Calculated properties

According to vdW-DF3-opt2, Na2SrGeS4 (R3c) has a mean atomic volume of 22.9 Å³/atom. As measured, it has a volume of 23.15 Å³/atom (296 K, diffraction). At the r2SCAN+rVV10 level, BaAg3Al2 (P6/mmm) shows a mean atomic volume of 21.5 Å³/atom.